Calculated properties

Mg₂Ti₃O₈ (#12)
functional: DFT (r2SCAN)
band-gap shift per unit pressure: -0.5 meV/GPa
calculated dE_g/d ln V: 0.08 eV
calculated hydrostatic deformation potential of the lowest direct gap (dE/d ln V): -0.28 eV
modulus of hydrostatic compression: 154 GPa

Mg(O2)F2 (C2/m)
functional: r2SCAN+rVV10
band-gap shift per unit pressure: 108 meV/GPa
calculated dE_g/d ln V: -1.94 eV
calculated hydrostatic deformation potential of the lowest direct gap (dE/d ln V): -0.97 eV
normalized volume derivative of the magnetic moment, (V/M)(dM/dV): 0.01
modulus of hydrostatic compression: 18.0 GPa

Ge₂MoF₈ (#2)
functional: r2SCAN+U+rVV10
band-gap shift per unit pressure: -30.3 meV/GPa
calculated dE_g/d ln V: 0.67 eV
calculated hydrostatic deformation potential of the lowest direct gap (dE/d ln V): 1.17 eV
normalized volume derivative of the magnetic moment, (V/M)(dM/dV): 0.03
modulus of hydrostatic compression: 22.1 GPa

YTi₂TaO₈ (#12)
functional: DFT (r2SCAN)
band-gap shift per unit pressure: -23.8 meV/GPa
calculated dE_g/d ln V: 3.17 eV
calculated hydrostatic deformation potential of the lowest direct gap (dE/d ln V): 1.15 eV
modulus of hydrostatic compression: 133 GPa

γ-disodium hexafluorozirconate
functional: DFT (r2SCAN)
band-gap shift per unit pressure: 11.7 meV/GPa
calculated dE_g/d ln V: -0.54 eV
calculated hydrostatic deformation potential of the lowest direct gap (dE/d ln V): -0.53 eV
modulus of hydrostatic compression: 45.9 GPa

AgCuHgSiS₄ (#82)
functional: DFT (r2SCAN)
band-gap shift per unit pressure: 41.5 meV/GPa
calculated dE_g/d ln V: -2.97 eV
calculated hydrostatic deformation potential of the lowest direct gap (dE/d ln V): -2.97 eV
modulus of hydrostatic compression: 71.7 GPa

Ca₃Al₂Sb₄ (#15)
functional: r2SCAN+rVV10
band-gap shift per unit pressure: -53.0 meV/GPa
calculated dE_g/d ln V: 2.18 eV
calculated hydrostatic deformation potential of the lowest direct gap (dE/d ln V): 2.48 eV
modulus of hydrostatic compression: 41.2 GPa

bismuth(III) telluride (#12)
functional: r2SCAN+rVV10
band-gap shift per unit pressure: -161 meV/GPa
calculated dE_g/d ln V: 3.73 eV
calculated hydrostatic deformation potential of the lowest direct gap (dE/d ln V): 2.06 eV
modulus of hydrostatic compression: 23.1 GPa
expt.: Bi2Te3 (R-3m): pressure slope of the gap = -20 meV/GPa, bulk modulus = 37.4 GPa (at room temperature)

manganese(II) sulfate (#31)
functional: r2SCAN+U
band-gap shift per unit pressure: 7.1 meV/GPa
calculated dE_g/d ln V: -0.50 eV
calculated hydrostatic deformation potential of the lowest direct gap (dE/d ln V): -0.75 eV
normalized volume derivative of the magnetic moment, (V/M)(dM/dV): 0.03
modulus of hydrostatic compression: 71.0 GPa

C₂₈H₂₄N₂O₂S (#5)
functional: r2SCAN+rVV10
band-gap shift per unit pressure: -135 meV/GPa
calculated dE_g/d ln V: 1.57 eV
calculated hydrostatic deformation potential of the lowest direct gap (dE/d ln V): 0.95 eV
modulus of hydrostatic compression: 11.7 GPa

cobalt dioxide (#12)
functional: r2SCAN+U+rVV10
band-gap shift per unit pressure: -28.8 meV/GPa
calculated dE_g/d ln V: 1.32 eV
calculated hydrostatic deformation potential of the lowest direct gap (dE/d ln V): 0.88 eV
normalized volume derivative of the magnetic moment, (V/M)(dM/dV): 0.25
modulus of hydrostatic compression: 45.9 GPa

GeNb₂O₆ (#160)
functional: DFT (r2SCAN)
band-gap shift per unit pressure: -45.1 meV/GPa
calculated dE_g/d ln V: 2.72 eV
calculated hydrostatic deformation potential of the lowest direct gap (dE/d ln V): 2.68 eV
modulus of hydrostatic compression: 60.3 GPa